## Sr$_4$Ta$_3$O$_{10}$ (I4/mmm)
DFT-r2SCAN results
stiffness coefficient c$_{11}$: 349 GPa
stiffness coefficient c$_{12}$: 75.6 GPa
stiffness coefficient c$_{13}$: 96.3 GPa
stiffness coefficient c$_{33}$: 310 GPa
stiffness coefficient c$_{44}$: 57.4 GPa
stiffness coefficient c$_{66}$: 51.6 GPa

## Pd$_2$InAl (Fm-3m)
DFT-PBEsol results
elastic Debye temperature θ$_D$: 243.3 K

## Ga₂MnWO₈ (#65), neutral interstitial oxygen, 24-atom supercell
DFT-PBEsol results
computed maximum bandgap in the neighbourhood of the Fermi energy: 0.795 eV
computed HOMO-LUMO gap: 0.795 eV

## MnCu$_3$ (I4/mmm)
DFT-r2SCAN results
Mn-3d N(E$_F$) per eV per Mn atom: 0.30
Cu-3d N(E$_F$) per eV per Cu atom: 0.083

## Ca$_3$VN$_3$ (Cmcm)
DFT-r2SCAN results
minimum V–N interatomic distance: 1.80 Å
minimum Ca–N interatomic distance: 2.43 Å

## K$_2$Mn(SO$_4$)$_2$·2H$_2$O (P-1)
r2SCAN+D3 results
remark: D3 may have made this false
ΔE$_f$: -1.7 eV per atom
experimental value: K2Mn(SO4)2(H2O)2 (phase not stated): formation enthalpy = -743.7 kcal/mol (298 K)

## La3Pt8Ga3 (Immm), (123) surface
r2SCAN+rVV10 results
surface energy σ: 1.3 J/m2

## Fe$_2$B (001) [I4/mcm] deposited on YNi$_2$ (100) [Fd-3m]
r2SCAN+rVV10 results
interface separation energy: 4.34 J/m2
closest atomic contact across the interface: 1.97 Å
contact potential difference V$_{CPD}$: 1.43 eV

## Ta$_2$CSeS (P3m1)
r2SCAN+rVV10 results
reflectance at 450 nm: 32 %
reflectance at 550 nm: 31 %
reflectance at 633 nm: 38 %
reflectance at 650 nm: 40 %

## Si$_2$ON$_2$ (Cmc2$_1$), gallium on the silicon site
r2SCAN with HSE06 band edges results
remark: further charges may be stable
unpaired electron count at charge 0: 1
unpaired electron count at charge -1: 0.00

## C9H25NOPbSi2 (P-1)
r2SCAN+rVV10 results
mean Bader charge on nitrogen atoms: -2.16 e
mean Bader charge on hydrogen atoms: 0.01 e
mean Bader charge on lead atoms: 1.26 e
mean Bader charge on silicon atoms: 3.00 e
mean Bader charge on carbon atoms: -0.46 e
mean Bader charge on oxygen atoms: -1.18 e

## CrTi$_2$N$_3$ (Immm)
DFT-r2SCAN results
shear modulus μ: 187 GPa
Young's modulus: 458 GPa

## Na$_2$AgP$_2$O$_7$ (C2/c)
DFT-r2SCAN results
minimum P–O interatomic distance: 1.50 Å
minimum Ag–O interatomic distance: 2.10 Å
minimum Na–O interatomic distance: 2.30 Å

## Sn5Zn2Se3Te4 (Imm2)
DFT-r2SCAN results
remark: doubtful: it includes the strain energy of another functional's geometry
ΔE$_f$: -0.3 eV per atom

## AgPd$_3$Te$_6$ (R3)
r2SCAN+rVV10 results
Ag-4d N(E$_F$) per eV per Ag atom: 0.11
Pd-4d N(E$_F$) per eV per Pd atom: 0.28
Te-5s N(E$_F$) per eV per Te atom: 0.027
Te-5p N(E$_F$) per eV per Te atom: 0.59

## C$_{13}$H$_{16}$N$_2$O$_4$ (P-1)
r2SCAN+rVV10 results
minimum H–O interatomic distance: 0.98 Å
minimum C–H interatomic distance: 1.08 Å
minimum C–O interatomic distance: 1.23 Å
minimum C–N interatomic distance: 1.33 Å
C–C nearest-neighbor distance: 1.38 Å

## Ge$_6$MoWCo$_4$ (I4/mmm)
DFT-r2SCAN results
softest optical mode frequency at q = 0 (negative if unstable): 46.61 1/cm

## MgCo$_2$NiC (P4/mmm)
DFT-r2SCAN results
absolute value of eQV_zz/h at the cobalt nucleus: 50.7 MHz
highest-frequency Co NQR line: 10.9 MHz
principal EFG component V$_{zz}$ at the Ni site: 2.01 ×10²¹ V/m²
(V$_{xx}$ − V$_{yy}$)/V$_{zz}$ at the Ni site: 0.00
absolute value of eQV_zz/h at the nickel nucleus: 7.86 MHz
highest-frequency Ni NQR line: 3.93 MHz

## CsAu$_3$Ga$_2$ (Pnma), (101) slab
DFT-r2SCAN results
surface energy σ: 0.5 J/m2

## Zn$_3$N$_2$ (P6$_3$mc)
DFT-r2SCAN results
bulk elastic modulus: 116 GPa

## Sn$_5$Se$_6$ (C2/m), (001) slab
r2SCAN+rVV10 results
work function Φ: 4.5 eV

## BiB$_3$O$_6$ (C222$_1$)
DFT-HSE06 results
net magnetization: 0.0 μB per atom

## C32H32N2O3 (C2)
DFT-HSE06 results
computed direct gap E$_g$^dir: 4.36 eV
computed E$_g$^SOC: 4.36 eV

## Ga$_4$Sb$_3$P (P-43m)
DFT-HSE06 results
energy of mixing ΔE$_{mix}$ (reference states: GaP and GaSb, both in space group F-43m): 52.59 meV/atom

## amorphous germanium-silicon-sulfur (50 at.% Ge, 20 at.% Si and 30 at.% S)
r2SCAN+rVV10 results
remark: a learned potential made the glass; its conductivities tend to be high
Cahill-Watson-Pohl minimum thermal conductivity at T = 300 K: 0.63 W/(m K)
glass-limit thermal conductivity from Cahill's formula for T ≫ Θ$_D$: 0.67 W/(m K)
longitudinal sound velocity v$_l$: 4.50 km/s
transverse speed of sound: 2.62 km/s

## NaYO$_2$ (R-3m)
G0W0 with spin-orbit coupling results
computed E$_{gap}$: 6.9 eV

## K3SbS3 (P213)
r2SCAN+rVV10 results
average electron effective mass: 1.70 mₑ

## C14 LuMg$_2$ (P6$_3$/mmc)
DFT-r2SCAN results
T$_c$ assuming an effective Coulomb repulsion μ* of 0.10: 0.12 K
T$_c$ assuming an effective Coulomb repulsion μ* of 0.16: 0.00 K

## MgBe$_2$P$_2$ (P-3m1)
DFT-r2SCAN results
ratio of bulk to shear moduli (K/G): 1.46
P-wave velocity V$_P$: 8.60 km/s
transverse acoustic velocity: 5.15 km/s
average acoustic velocity: 5.70 km/s
Debye temperature: 700 K
minimal lattice thermal conductivity (k$_{min}$): 1.8 W/(m K)

## Ba3SrSn2O6 (P-3m1), electrons
r2SCAN + spin-orbit coupling results
thermopower at 900 K for a doping level of 1e+18 cm⁻³: -688 uV/K
thermopower at 900 K for a doping level of 1e+19 cm⁻³: -490 uV/K
thermopower at 900 K for a doping level of 1e+20 cm⁻³: -299 uV/K
thermopower at 900 K for a doping level of 1e+21 cm⁻³: -145 uV/K

## SrTh(CN$_2$)$_3$ (R3)
DFT-r2SCAN results
number of electrons in occupied 2p states per N atom: 3.9
centroid of the occupied N 2p PDOS (E$_{VBM}$ = 0): -2.78 eV

## Cd4ZnTe5 (I-4), Sb substituting for Te (next to 3 Cd and 1 Zn), 1 in 15
DFT-HSE06 results
computed maximum bandgap in the neighbourhood of the Fermi energy: 1.395 eV
computed HOMO-LUMO gap: 0.000 eV
experimental value: undoped Cd4ZnTe5 (alloy, F-43m): band gap = 1.57 eV (300 K, optical transmission cut-on)